At the hybrid DFT (HSE06) level, C13H12Cl2FeN3O3 (#2) shows a calculated E_gap of 3.31 eV.
According to DD-RSH-CAM with spin-orbit coupling, scheelite-type PbWO4 (I41/a) (on the r2SCAN structure) has a calculated E_gap of 5.06 eV. When it is measured, the optical gap is 4.3 eV (exciton peak from polarized reflectivity).
According to HSE06+D3(BJ), WMo2VSe8 (P3m1) (remark: doubtful) has a calculated E_gap of 0.29 eV.
According to HSEsol, Li2TiGeO5 (P4/nmm) has a calculated E_gap of 5.62 eV.
At the hybrid DFT (HSE06) level, C18H15Cl2N3O2 (#2) shows a calculated E_gap of 4.11 eV.
According to DD-RSH-CAM+SOC, Cd1 O3 Sr2 (#71) has a calculated E_gap of 4.42 eV.
According to hybrid DFT (HSE06), In1 La6 Pb2 (#189) has a calculated E_gap of 0.00 eV.
At the DFT (r2SCAN) level, silver pyrotungstate (#2) shows a calculated E_gap of 1.81 eV.
According to hybrid DFT (HSE06), Ba1 Co2 O4 (#88) has a calculated E_gap of 2.59 eV.
According to M11, Cu2 La1 S4 Y1 (#164) (-0.75% biaxial strain in the (11-20) plane) has a calculated E_gap of 7.74 eV.
According to hybrid DFT (HSE06), At1 Li2 O6 Y1 (#148) has a calculated E_gap of 3.03 eV.
According to hybrid DFT (HSE06), O7 Si2 Tl6 (#147) has a calculated E_gap of 2.16 eV.
At the hybrid DFT (HSE06) level, Ag1 Co1 F4 (#2) shows a calculated E_gap of 1.99 eV.
At the DD-RSH-CAM+SOC level, Bi1 Ca1 Cl1 S2 (#12) shows a calculated E_gap of 2.81 eV.
At the PBEsol+DMFT level, the (110) surface of Ni1 O4 Ta1 (#109) (9.3 Å film) shows a calculated E_gap of 0.00 eV.
According to HISS+SOC, Mg2Ir3Sb (P-3m1) has a calculated E_gap of 0.00 eV.
According to B3LYP, CSe2 (P42/mnm) has a calculated E_gap of 3.32 eV.
At the ωB97X level, Ba2CaGeTe4 (P2/m) shows a calculated E_gap of 6.45 eV.
According to hybrid DFT (HSE06), K1 La1 Se4 Sr2 (#10) has a calculated E_gap of 2.20 eV.
At the hybrid DFT (HSE06) level, Al2 As1 In2 N3 (#160) shows a calculated E_gap of 0.00 eV.
According to hybrid DFT (HSE06), barium metaniobate (#12) has a calculated E_gap of 5.00 eV. Experimentally, BaNb2O6 (C2221) has a band gap of 3.77 eV (powder, diffuse reflectance).
At the hybrid DFT (HSE06) level, Cs8PbMg3(SeO4)8·24H2O (#2) shows a calculated E_gap of 5.52 eV.
At the DFT (r2SCAN) level, Au1 F6 Zn1 (#14) shows a calculated E_gap of 0.81 eV.
At the GW (G0W0@r²SCAN) level, Mg3 Te4 Zn1 (#215) shows a calculated E_gap of 3.49 eV.
At the hybrid DFT (HSE06) level, Sn1 Zr2 (#140) shows a calculated E_gap of 0.00 eV.
According to DSH, Pt3 S6 Se2 Sn1 (#156) has a calculated E_gap of 0.96 eV.
According to DFT (PBEsol), w-aluminium nitride (-2.4% biaxial strain in the (11-20) plane) has a calculated E_gap of 4.20 eV. Experimentally, unstrained AlN (P63mc) has a band gap of 6.02 eV.
At the DFT (r2SCAN) level, Tl3LuAlCl15 (C2221) shows a calculated E_gap of 1.24 eV.
According to hybrid DFT (HSE06), Fe2 In1 Y1 (#51) has a calculated E_gap of 0.00 eV.
At the hybrid DFT (HSE06) level, BaRh2O4 (Pmmn) shows a calculated E_gap of 3.20 eV.
According to GW (G0W0@r²SCAN), Ca4 Li2 O13 Si4 (#2) has a calculated E_gap of 7.69 eV.
According to DFT (PBEsol), the (001) surface of Fe4 Mg1 Sn6 (#121) (9.5 Å film) has a calculated E_gap of 0.00 eV.